Simulation summary

r²SCAN gives ordered Ba0.25Sr0.75 [Pm-3m] (remark: the magnetic order is undecided) a largest atomic magnetic moment of 0.06 Bohr magnetons, a J_s of 0.04 T and a magnitude of the spin polarization at the Fermi level of 5 %.
GGA-PBEsol predicts that L12 Ag3In (uniaxially strained by -0.5% along [111]) has a DOS near E_F (about ±0.2 eV) of 0.295 states/eV per atom and an average v_F of 12.22 10⁵ m/s.
LDA gives defect chalcopyrite zinc indium selenide a cell volume per atom of 25.5 Å³/atom. As measured, it has a volume of 26.60 Å³/atom (diffraction).
vdW-DF2 predicts that stibnite-type bismuth(III) sulfide (remark: without LO-TO splitting) has an ω_max(Γ) of 270 cm-1.
r2SCAN+rVV10 predicts that a (10-13)-oriented surface of Mo2Tc [P-3m1] has a WF of 4.54 eV.
r²SCAN predicts that iron monoaluminide [P21/m] has an ω_p of 2.82 eV, a Fermi-surface rms average of v_F of 2.68 ×10⁵ m/s, a λ × ρ_0 of 17.9 ×10⁻¹⁶ Ω m², a lowest Drude plasma frequency of 2.01 eV, a max. plasma freq. of 3.55 eV and a resistivity scaling figure of merit ρλ for the best axis of 11.9 ×10⁻¹⁶ Ω m².
GGA-PBEsol predicts that Sc4Se [Cmce] has a cell volume per atom of 23.6 Å³/atom.
r²SCAN gives FeCo2RhN [P4/mmm] a ratio of absorption cross-section to particle volume for a small sphere suspended in water at wavelengths of 400 to 700 nm of 13 μm²/μm³ and a ratio of absorption cross-section to particle volume for a small sphere suspended in water at wavelengths of 700 to 1350 nm of 5.1 μm²/μm³.
r²SCAN predicts that K2BaZn3F12 [R-3m] has a Ba 5d partial density of states at the Fermi level per eV per Ba atom of 0.006, a Zn 3d partial density of states at the Fermi level per eV per Zn atom of 0.36 and a F 2p partial density of states at the Fermi level per eV per F atom of 0.21.
r²SCAN predicts that Lu3AuO6 [P-1] has an effective electron mass at 9° to the b* axis of 0.98 m_e, an electron effective mass along an axis tilted 12 degrees from [101] of 2.9 m_e and an electron effective mass along an axis tilted 29 degrees from [10−1] of 5.8 m_e.
MACE-MPA-0+D3(BJ) (machine-learned potential) predicts that Rb3NaAuICl2 [Pm] has an E_f of -1.49 eV/atom.
r2SCAN+rVV10 predicts that monoclinic ScAl3N4(010) [wurtzite (11-20)]/orthorhombic NdRhO3(011) has a separation work of 2.19 J/m2, a smallest cross-interface atomic separation of 1.79 Å and an interfacial dipole shift of 0.0386 eV.
r2SCAN+rVV10 predicts that BaSrMgAs2 [Cmc21] has a C44 of 23.7 GPa, a C55 of 33.6 GPa and a C66 of 36.5 GPa.
GGA-PBEsol predicts that ordered Cd0.2Zn0.8Se0.2Te0.8 [R3m] has an electron band mass of 0.07 m_e.
r2SCAN+U shifted to the HSE06 gap predicts that RaLa2Fe2O7 [I4/mmm] has a refractive index perpendicular to the c axis at 589 nm of 2.25 and a c-axis refractive index at 589 nm of 2.29.
r2SCAN+rVV10 predicts that Zr2Te5 [C2/m] has a magnetic moment of 0.00 μ_B/atom.
r²SCAN predicts that Pt2Zn13 [P-1] (remark: metallic, and in good metals electrons carry most of the heat) has a Pugh's ratio B/G of 2.36, a v_l of 3.86 km/s, a transverse speed of sound of 2.01 km/s, a mean acoustic wave velocity of 2.25 km/s, a Debye temp. of 275 K and a lower limit of lattice thermal conductivity of 0.74 W/m-K.
r2SCAN+rVV10 with dielectric-dependent hybrid r2SCAN band edges gives cubic GaSb(100) grown on chalcopyrite CuAlTe2(001), lattice match 2 (remark: not checked against measurements) a valence band offset (GaSb relative to CuAlTe2) of 0.38 eV and a conduction band offset (GaSb relative to CuAlTe2) of -1.29 eV.
HSE06+D3 predicts that Ga3SeS2 [C2/m] has a magnetic moment of 0.00 μ_B/atom.
SevenNet-l3i5+D3(BJ) (machine-learned potential) gives Ga2SnSi3O11 [P1] an E_f of -2.23 eV/atom.
r2SCAN+U+rVV10 predicts that CsTl2CrCl6 [P21/c] has a modulus of the Cr atomic spin moment with SO coupling of 2.74 Bohr magnetons and a total spin magnetization with SOC of 3.00 μB per formula unit.
r²SCAN gives CaScAgSn [F-43m] an absorptive part of the interband relative permittivity at 0.5 eV of 18, an absorptive part of the interband relative permittivity at 0.75 eV of 20, an absorptive part of the interband relative permittivity at 1 eV of 30, an absorptive part of the interband relative permittivity at 1.25 eV of 25, an absorptive part of the interband relative permittivity at 1.5 eV of 20 and an absorptive part of the interband relative permittivity at 2 eV of 13.
HSE06+SOC gives n-type carriers in Ge2OF5 [C2/m] a S (900 K, doping 1e+18 cm⁻³) of -564 μV K⁻¹, a S (900 K, doping 1e+19 cm⁻³) of -366 μV K⁻¹ and a S (900 K, doping 1e+20 cm⁻³) of -180 μV K⁻¹.
r2SCAN+U and HSE06 predicts that Rb2LiFeF6 [Fm-3m] has a total (electronic + ionic) dielectric constant of 9.8.
r²SCAN predicts that Cr2NiRh5 [I4/mmm] has a cell volume per atom of 13.3 Å³/atom.
HISS+SOC gives ordered Ba0.5Sr0.5TeO4 [R-3] a cell volume per atom of 17.1 Å³/atom.
r2SCAN+SOC gives holes in Cd4SiS6 [Cc] a max. power factor/τ (T = 300 K) of 9.9 ×10¹⁰ W/(m K² s), a max. power factor/τ (T = 600 K) of 25 ×10¹⁰ W/(m K² s) and a max. power factor/τ (T = 900 K) of 34 ×10¹⁰ W/(m K² s).
r²SCAN gives ZrNb3C2N2 [P3m1] a basal-plane resistivity due to electron-phonon scattering at 300 K of 64.41 micro-ohm cm, a phonon-limited resistivity along the c axis at 300 K of 825.6 micro-ohm cm, a dimensionless electron–phonon coupling λ_el-ph of 1.121 and a conduction-electron mean free path at 300 K of 1.742 nm.
r²SCAN gives CsMgCl3·6H2O [C2/c] a cesium 5p occupation number per atom of 6.0, a mean energy of the filled cesium 5p states measured from the valence band edge of -5.55 eV, an oxygen 2p occupation number per atom of 5.1, a mean energy of the filled oxygen 2p states measured from the valence band edge of -3.72 eV, a hydrogen 1s occupation number per atom of 0.4 and a mean energy of the filled hydrogen 1s states measured from the valence band edge of -6.52 eV.
r²SCAN predicts that YPtP [P-6m2] has a superconducting gap Δ of 0.046 meV, a London penetration depth λ_L of 55 nm, a coherence length in the superconducting state of 1900 nm, an electronic heat capacity coefficient renormalised by electron-phonon coupling of 3.5 mJ/(K² mol of formula units), a D(E_F) including both spins of 0.36 per eV per atom and an ω_p of 4.2 eV.
r2SCAN+rVV10 predicts that RbNaPuCl6 [P-31c] has an E_f of -2.20 eV/atom.
r2SCAN+rVV10 predicts that YTeO3(NO3) [Cmce] (remark: without LO-TO splitting) has an ω_max(Γ) of 1555 cm-1.